Calculated properties

DFT-HSE06 gives BaClTe (Cmce, orthorhombic) a calculated bandgap energy of 1.51 eV.

DFT-HSE06 gives Cu2Se3Si (Cc, monoclinic) a calculated bandgap energy of 1.45 eV.

DFT-r2SCAN predicts that AuNaSn (Pnma, orthorhombic) has a calculated bandgap energy of 0.00 eV.

DFT-HSE06 gives AgCu2S4Ta (P-42m, tetragonal) a calculated bandgap energy of 2.78 eV.

r2SCAN+U gives F7PuRb2 (C2/c, monoclinic) a calculated bandgap energy of 1.78 eV.

HSE03 predicts that Ca4Ge3SiSr4 (I4mm, tetragonal) has a calculated bandgap energy of 0.71 eV.

HISS predicts that MgZrIrIn (F-43m) (+1.5% uniaxial strain along [110]) has a calculated bandgap energy of 1.17 eV.

DFT-HSE06 gives LaMgInSe3 (Cmcm) a calculated bandgap energy of 2.20 eV.

PBEsol0 gives tetragonal O3SrTi (I4/mcm, tetragonal) (+2% strain along the [100] axis, no transverse cell relaxation) a calculated bandgap energy of 3.94 eV. In experiments on unstrained O3SrTi (perovskite, I4/mcm), the band gap is 3.26 eV (single crystal, 3 K, optical absorption).

DFT-HSE06 predicts that Ca6O8Pb (Fm-3m, cubic) has a calculated bandgap energy of 3.35 eV.

DFT-r2SCAN gives ScRhPd2 (P4/mmm) a calculated bandgap energy of 0.00 eV.

DFT-r2SCAN predicts that CoIr (Cm) has a calculated bandgap energy of 0.00 eV.

DFT-HSE06 gives a random solid solution of CdGexSi1−xAs2 (x = 0.5) (I-42d, tetragonal) a calculated bandgap energy of 0.98 eV.

DFT-HSE06 gives AgSbSr (P6_3/mmc, hexagonal) a calculated bandgap energy of 0.44 eV.

DFT-HSE06 gives Lu3Sb8Y5 (R-3m, rhombohedral) (with the lattice vectors of Y5Sc3Sb8) a calculated bandgap energy of 0.00 eV.

DFT-HSE06 predicts that AlHg2LiO4 (P2/c, monoclinic) has a calculated bandgap energy of 3.30 eV.

GW (G0W0@HSE06) gives AlC4Cs2InO12 (P-1, triclinic) (with the lattice vectors of Cs2AlGaC4O12) a calculated bandgap energy of 7.50 eV.

DFT-PBEsol predicts that Ga3PSb2 (Imm2, orthorhombic) (remark: doubtful: the gap is so narrow that the bands may be crossed or inverted) has a calculated bandgap energy of 0.14 eV.

DFT-HSE06 gives a random alloy of Ca2Ge0.625Si0.375O4 (Pnma) a calculated bandgap energy of 5.56 eV.

HISS gives the (001) surface of Br2In (Pnna, orthorhombic) (film thickness 15.5 Å) a calculated bandgap energy of 3.94 eV.

DFT-HSE06 gives Ni4Co2PdSe12 (C2/m) a calculated bandgap energy of 0.00 eV.

DFT-PBEsol predicts that CsI10P2Rb3 (Pmm2, orthorhombic) has a calculated bandgap energy of 1.69 eV.

DFT-HSE06 predicts that C18H9F4NO2 (P-1) has a calculated bandgap energy of 2.65 eV.

r2SCAN0 predicts that Cu2MnSiS3Se (Cm) (at 7.5 GPa) has a calculated bandgap energy of 3.32 eV.

DFT-HSE06 predicts that Au3HfNaTe4 (P-43m, cubic) (biaxial ε∥ = +3.6%, (001) plane) has a calculated bandgap energy of 1.11 eV.

DFT-r2SCAN gives Rb2CaNpO6 (Fm-3m) a calculated bandgap energy of 0.00 eV.

DFT-r2SCAN gives Al31SiO48 (R3) a calculated bandgap energy of 0.00 eV.

DFT-HSE06 gives GeSi3 (P2/m) a calculated bandgap energy of 0.75 eV.

PBEsol+DMFT predicts that GaNiZr (P6_3/mmc, hexagonal) has a calculated bandgap energy of 0.00 eV.

DFT-HSE06 predicts that Cl6Na2Re (R-3, rhombohedral) has a calculated bandgap energy of 3.01 eV.

DSH gives Mg2O4Si (P-3m1, trigonal) a calculated bandgap energy of 8.82 eV. As measured, Mg2O4Si (forsterite, Pnma) has a band gap of 7.8 eV.

DFT-HSE06 gives CuIn3P2Se2 (P-4m2, tetragonal) a calculated bandgap energy of 0.87 eV.